{"formula": "Ba3PCl3", "sg": "No. 221", "xc": "r2SCAN+rVV10", "volume [Å³/atom]": 36.8}
{"formula": "MoW2S3Se3", "sg": "No. 8", "case": "atomically thin sheet, 2 layers", "xc": "optB86b-vdW", "theoretical smallest direct gap [eV]": 1.430}
{"formula": "hexagonal lanthanum oxysulfide", "case": "V_S (q = 0) defect, 30-atom cell", "xc": "r2SCANh", "theoretical widest gap near the Fermi level [eV]": 2.876, "theoretical gap between filled and empty levels [eV]": 0.951}
{"formula": "BaRe2Si2 (barium rhenium silicide)", "sg": "No. 139", "xc": "r2SCAN meta-GGA", "formation energy [eV/atom]": -0.17}
{"formula": "elpasolite cesium sodium yttrium chloride", "xc": "DFT (PBEsol)", "bulk modulus [GPa]": 21}
{"formula": "VNa3SeS3", "sg": "No. 9", "xc": "r2SCAN meta-GGA", "formation energy [eV/atom]": -1.19}
{"formula": "Li2Ge3ON4", "sg": "No. 8", "xc": "r2SCAN meta-GGA", "formation energy [eV/atom]": -0.76}
{"formula": "aurous sulfide", "sg": "No. 224", "case": "at 1 GPa", "xc": "DFT (PBE)", "hole mass (harmonic mean over directions) [m_e]": 0.505}
{"formula": "Rb3TaO4 (rubidium tantalum oxide)", "sg": "No. 62", "case": "gap: HSE06, wavelength: 420, thickness: 500", "xc": "r2SCAN+rVV10 with independent particles and HSE06's gap, at 420 nm", "refractive index at 420 nm, if that lies below the direct gap": 1.71, "birefringence at 420 nm, if that lies below the direct gap": 0.002}
{"formula": "Mg2SeS", "sg": "No. 123", "xc": "GW (G0W0@PBE)", "theoretical band gap [eV]": 3.35}
{"formula": "zinc blende cadmium telluride", "sg": "No. 216", "case": "-1% biaxial strain in the (001) plane", "measured": "unstrained CdTe (F-43m): band gap 1.5 eV (bulk)", "xc": "GW (G0W0@PBEsol)", "theoretical band gap [eV]": 1.33}
{"formula": "SnGe2O6", "sg": "No. 21", "case": "at 5 GPa", "xc": "HSE06@PBE", "theoretical smallest direct gap [eV]": 4.427}
{"formula": "lithium hydroxychloride", "sg": "No. 51", "xc": "r2SCAN+rVV10", "volume [Å³/atom]": 11.1}
{"formula": "AlScIn2N4", "sg": "R3m", "xc": "PET-OMat-S+D3(BJ) (machine-learned potential)", "shear modulus (Hill average) [GPa]": 115.4, "Young's modulus (Hill average) [GPa]": 288.9, "elastic constant C11 [GPa]": 363.5, "elastic constant C12 [GPa]": 131.8, "elastic constant C13 [GPa]": 89.45, "elastic constant C33 [GPa]": 397.0}
{"formula": "Ba-Cu-In compound BaCuIn6", "sg": "No. 123", "xc": "r2SCAN meta-GGA", "volume [Å³/atom]": 26.5}
{"formula": "(H3O)LiSeO4", "sg": "P1", "xc": "r2SCAN meta-GGA", "largest coupling of a longitudinal thickness vibration [%]": 7.2, "largest longitudinal piezoelectric strain coefficient [pC/N]": 12.1, "largest longitudinal piezoelectric stress coefficient [C/m²]": 0.38, "largest transverse coefficient e31,f of a clamped film [C/m²]": 0.43, "largest longitudinal piezoelectric voltage coefficient [mV m/N]": 258.0, "largest harvesting figure e31,f²/ε [GPa]": 3.4}
{"formula": "La2AuSi", "sg": "Amm2", "case": "(001) surface", "xc": "r2SCAN meta-GGA", "surface energy [J/m2]": 0.66}
{"formula": "AgNO2", "sg": "Imm2", "case": "C substituting for N, 1 in 8", "xc": "r2SCAN+D3(BJ)", "net spin moment of the cell [μB]": 1, "largest spin moment on one atom [μB]": 0.092}
{"formula": "rock salt barium sulphide", "case": "at 3 GPa", "measured": "BaS (Fm-3m) at ambient pressure: volume 32.58 Å³/atom (diffraction)", "xc": "WC", "volume [Å³/atom]": 30.1}
{"formula": "BaBeCoO4 (barium beryllium cobalt oxide)", "sg": "No. 173", "xc": "r2SCAN+U", "net magnetic moment [μB/atom]": 0.00}
{"formula": "zinc blende ZnTe", "case": "at 2 GPa", "measured": "ZnTe (F-43m) at ambient pressure: band gap 2.3 eV (bulk)", "xc": "DFT (PBE)", "theoretical smallest direct gap [eV]": 1.561}
{"formula": "Hg2CdF6 (mercury cadmium fluoride)", "sg": "No. 139", "xc": "HSE06 hybrid DFT", "theoretical band gap [eV]": 3.43}
{"formula": "Cu2GaAlS4", "sg": "I-4", "case": "neutral Cu vacancy (site 1 of 2), under +2.25% of biaxial strain in the (001) plane, 32-atom cell", "xc": "optB88-vdW", "remark": "doubtful: the moment doesn't fit the electron count, so bands are partly filled on this k-mesh", "theoretical widest gap near the Fermi level [eV]": 1.482, "theoretical gap between filled and empty levels [eV]": 0.000}
{"formula": "Na-Li-Bi compound Na11Li2Bi", "sg": "No. 123", "xc": "r2SCAN, for the best-conducting or the mean polarisation", "energy of the lowest plasmon for the best-conducting or the mean polarisation [eV]": 7.16}